Calculated properties

Calculations on YbMn2Sb2 [P-3m1] with r2SCAN+rVV10 yield a shear modulus μ of 29.3 GPa, an elastic modulus (E) of 73.8 GPa, a Poisson's ratio ν of 0.26, a D_calc of 6.97 g/cm³, a bulk modulus of 51.0 GPa and a universal anisotropy index (5G_V/GR + KV/KR − 6) of 0.51. As measured, it has a bulk modulus of 42.17 GPa (single crystal, single-crystal XRD in a diamond anvil cell). With DFT-r2SCAN, we obtain for B2CrO6Sc [No. 148] a shear modulus μ of 101 GPa and an elastic modulus (E) of 257 GPa. With DFT-r2SCAN, we obtain for ordered Ga0.75Al0.25N [No. 31] a shear modulus μ of 118 GPa and an elastic modulus (E) of 297 GPa. With r2SCAN+U, we obtain for F6FeNaSr [No. 19] a shear modulus μ of 18.3 GPa, an elastic modulus (E) of 47.9 GPa, a Poisson's ratio ν of 0.31, a D_calc of 3.60 g/cm³, a bulk modulus of 41.2 GPa and a universal anisotropy index (5G_V/GR + KV/KR − 6) of 0.26. Calculations on AlBr3Cl2SeTeY2 [No. 15] with DFT-r2SCAN yield a shear modulus μ of 5 GPa and an elastic modulus (E) of 13 GPa. Calculations on BBeLiO3 [No. 14] with r2SCAN+rVV10 yield a shear modulus μ of 59 GPa and an elastic modulus (E) of 148 GPa. With r2SCAN+rVV10, we obtain for BeLiSb [No. 216] a shear modulus μ of 56 GPa and an elastic modulus (E) of 128 GPa. Calculations on LiNO3 [R-3c] with DFT-r2SCAN yield a shear modulus μ of 31 GPa and an elastic modulus (E) of 76 GPa. Calculations on HfTaC2 [R-3m] with DFT-r2SCAN yield a shear modulus μ of 220 GPa, an elastic modulus (E) of 528 GPa, a Poisson's ratio ν of 0.20, a D_calc of 13.6 g/cm³, a bulk modulus of 294 GPa and a universal anisotropy index (5G_V/GR + KV/KR − 6) of 0.09. Measurements on HfTaC2 (alloy, Fm-3m) find a Young's modulus of 559.3 GPa. Measurements on Ta0.5Hf0.5C (alloy, rock salt, Fm-3m) find a density of 13.6 g/cm³ (X-ray diffraction). Calculations on Ag7Ga2 [P-31m] with DFT-r2SCAN yield a shear modulus μ of 23.7 GPa, an elastic modulus (E) of 65.9 GPa, a Poisson's ratio ν of 0.39, a D_calc of 9.67 g/cm³, a bulk modulus of 98.1 GPa and a universal anisotropy index (5G_V/GR + KV/KR − 6) of 1.9. With DFT-r2SCAN, we obtain for CSc2SnZr [No. 123] a shear modulus μ of 86.4 GPa, an elastic modulus (E) of 209 GPa, a Poisson's ratio ν of 0.21, a D_calc of 5.57 g/cm³, a bulk modulus of 119 GPa and a universal anisotropy index (5G_V/GR + KV/KR − 6) of 0.08. Calculations on Hf2NbIn [P4/mmm] with DFT-r2SCAN yield a shear modulus μ of 49 GPa and an elastic modulus (E) of 129 GPa. Calculations on Sc2PtZn [Fm-3m] with DFT-r2SCAN yield a shear modulus μ of 49.8 GPa, an elastic modulus (E) of 131 GPa, a Poisson's ratio ν of 0.31, a D_calc of 8.11 g/cm³, a bulk modulus of 117 GPa and a universal anisotropy index (5G_V/GR + KV/KR − 6) of 0.37. With r2SCAN+rVV10, we obtain for AgSb [No. 63] a shear modulus μ of 21.2 GPa, an elastic modulus (E) of 57.9 GPa, a Poisson's ratio ν of 0.37, a D_calc of 8.53 g/cm³, a bulk modulus of 72.2 GPa and a universal anisotropy index (5G_V/GR + KV/KR − 6) of 2.8. Calculations on AlCrTa6 [No. 200] with DFT-r2SCAN yield a shear modulus μ of 92.0 GPa, an elastic modulus (E) of 237 GPa, a Poisson's ratio ν of 0.29, a D_calc of 14.1 g/cm³, a bulk modulus of 186 GPa and a universal anisotropy index (5G_V/GR + KV/KR − 6) of 0.15. With DFT-r2SCAN, we obtain for CrLi4O5 [No. 2] a shear modulus μ of 58 GPa and an elastic modulus (E) of 138 GPa. Calculations on Mn7O12Pb [No. 204] with r2SCAN+U yield a shear modulus μ of 72.7 GPa, an elastic modulus (E) of 194 GPa, a Poisson's ratio ν of 0.33, a D_calc of 6.30 g/cm³, a bulk modulus of 196 GPa and a universal anisotropy index (5G_V/GR + KV/KR − 6) of 0.00. With DFT-r2SCAN, we obtain for AgNSr2 [No. 63] a shear modulus μ of 24.4 GPa, an elastic modulus (E) of 61.8 GPa, a Poisson's ratio ν of 0.26, a D_calc of 5.10 g/cm³, a bulk modulus of 43.5 GPa and a universal anisotropy index (5G_V/GR + KV/KR − 6) of 0.09. Calculations on Co2Mg3Tb2 [No. 65] with DFT-r2SCAN yield a shear modulus μ of 28 GPa and an elastic modulus (E) of 72 GPa. Calculations on Sr3Au4P2 [C2/m] with DFT-r2SCAN yield a shear modulus μ of 34.0 GPa, an elastic modulus (E) of 87.2 GPa, a Poisson's ratio ν of 0.28, a D_calc of 8.58 g/cm³, a bulk modulus of 63.7 GPa and a universal anisotropy index (5G_V/GR + KV/KR − 6) of 0.36. Calculations on rhenium dinitride (ReN2) [No. 14] with DFT-r2SCAN yield a shear modulus μ of 270 GPa, an elastic modulus (E) of 664 GPa, a Poisson's ratio ν of 0.23, a D_calc of 13.3 g/cm³, a bulk modulus of 405 GPa and a universal anisotropy index (5G_V/GR + KV/KR − 6) of 0.13. With r2SCAN+rVV10, we obtain for AgBa4Ga [No. 123] a shear modulus μ of 9.7 GPa, an elastic modulus (E) of 24.4 GPa, a Poisson's ratio ν of 0.26, a D_calc of 4.69 g/cm³, a bulk modulus of 16.4 GPa and a universal anisotropy index (5G_V/GR + KV/KR − 6) of 0.22. Calculations on C22H34Cu2I2O4S4 [No. 12] with r2SCAN+rVV10 yield a shear modulus μ of 8.0 GPa, an elastic modulus (E) of 20.2 GPa, a Poisson's ratio ν of 0.26, a D_calc of 2.13 g/cm³, a bulk modulus of 13.5 GPa and a universal anisotropy index (5G_V/GR + KV/KR − 6) of 0.50. With DFT-r2SCAN, we obtain for Ca5Pd2Sb [No. 140] a shear modulus μ of 19.5 GPa, an elastic modulus (E) of 50.3 GPa, a Poisson's ratio ν of 0.29, a D_calc of 3.98 g/cm³, a bulk modulus of 39.2 GPa and a universal anisotropy index (5G_V/GR + KV/KR − 6) of 0.47.